Cs2Sr3Si4Te4O24 (R-3); hybrid DFT (HSE06); computed least direct gap 4.87 eV
K4Y3ScSe8 (R-3m); r2SCAN+rVV10; hole mass (in the ab plane) 0.49 m_e; hole mass (along c) 3.1 m_e
Al(100) (Fm-3m)/GeAsSe(001) (Pnna) interface; r2SCAN+rVV10 (remark: this method failed a lab check: work of separation); work of separation 0.427 J/m²
Cu3N (P6322); PET-OMat-S (machine-learned potential) (remark: without LO-TO splitting); highest zone-center phonon frequency 517 cm⁻¹ [measured: Cu3N (cubic anti-ReO3, Pm-3m): highest zone-centre phonon 629.1 cm⁻¹ (film, FTIR reflectivity and transmissivity)]
FrMnTe2 (C2/c); hybrid DFT (HSE06); computed band gap 0.00 eV
Pd2Si(10-10) (P-62m)/SiC(110) (F-43m) interface; r2SCAN+rVV10; shortest distance across 1.88 Å; interface dipole -0.374 eV
SrPt2InSb (P21/m), (100) slab, 9.4 Å film; HSE12s+SOC (remark: doubtful: it includes the strain energy of another functional's geometry); surface energy 0.77 J/m²
CeAl(BO3)2 (R-3); r2SCAN+U; electron density of states mass 3.5 m_e; effective density of conduction states at 300 K 1.6e+20 per cm³; distance to the next conduction band of its spin 0.12 eV; distance to the conduction bottom of the other spin 0.69 eV; hole density of states mass 24 m_e; effective density of valence states at 300 K 3e+21 per cm³
Ba3CaCo2O8 (P-3m1); MS-B86bl (remark: not the ground state); largest spin moment on one atom 3.083 μB
melt-quenched amorphous HfO2–Nb2O5–Y2O3 (74.2 mol% HfO2, 18.2 mol% Nb2O5, 7.5 mol% Y2O3); r2SCAN+rVV10 (remark: a learned potential made the glass); electronic dielectric constant 4.50; static dielectric constant 21.4
2H-tungsten diselenide, H_i–O_Se; DFT (r2SCAN); binding energy (positive if they attract) (O_Se(0) + H_i(+1) → O_Se–H_i(+1)) 0.13 eV; binding energy (positive if they attract) (O_Se(0) + H_i(0) → O_Se–H_i(0)) 0.13 eV
Mg3Ca (Fm-3m); PET-OMAD-S (machine-learned potential); volume 25.3 Å³ per atom
Zr3TaFe4 (P4/mmm); DFT (r2SCAN); bulk modulus 152 GPa
RaMn(PO4)2 (C2/m); hybrid DFT (HSE06); computed band gap 3.40 eV
Lu2ZrO5 (C2/m); DFT (r2SCAN); bulk modulus 157 GPa
ZrTiAgAu (P4mm); DFT (r2SCAN); quadrupole coupling size (Ti) 10.4 MHz; highest NQR line (Ti) 2.23 MHz; field gradient Vzz (Ag) -4.97 ×10²¹ V/m²; field gradient's asymmetry (Ag) 0.00
FeGaGe (Fddd); DFT (r2SCAN); states at the Fermi level 0.47 per eV per atom
PrFe(CN)6·4H2O (Cmcm); r2SCAN+rVV10; field gradient Vzz (Fe) 11.1 ×10²¹ V/m²; field gradient's asymmetry (Fe) 0.81
CaMgTi2O6 (R3); DFT (r2SCAN); bulk over shear modulus 2.02; longitudinal sound speed 8.29 km/s; transverse sound speed 4.52 km/s; mean sound speed 5.04 km/s; Debye temperature 674 K; minimum lattice thermal conductivity 1.9 W/(m K)
TaRhCoZn (I-4m2), at 20 GPa; DFT (r2SCAN); lowest optical phonon at the zone centre (negative if imaginary) 169.4 cm⁻¹
Pb2YSbO6 (P21/c); DFT (r2SCAN); computed least direct gap 3.31 eV
ZrTiPdAg (P4mm); DFT (r2SCAN); states at the Fermi level 0.43 per eV per atom
Ag3GeF7 (Cm); DFT (r2SCAN) (remark: signs depend on the cell's orientation); electrons' part of the Pockels coefficient (r31) 2.23 pm/V; electrons' part of the Pockels coefficient (r33) -3.86 pm/V; electrons' part of the Pockels coefficient (r13) -1.71 pm/V; electrons' part of the Pockels coefficient (r51) -1.63 pm/V; electrons' part of the Pockels coefficient (r53) 2.33 pm/V; electrons' part of the Pockels coefficient (r23) 0.92 pm/V
InMo4S8 (F-43m); r2SCAN shifted to the HSE06 gap; direct absorption at 589 nm 5.3 per μm; efficiency of an ideal solar cell 0.5 μm thick by direct absorption 23.1 %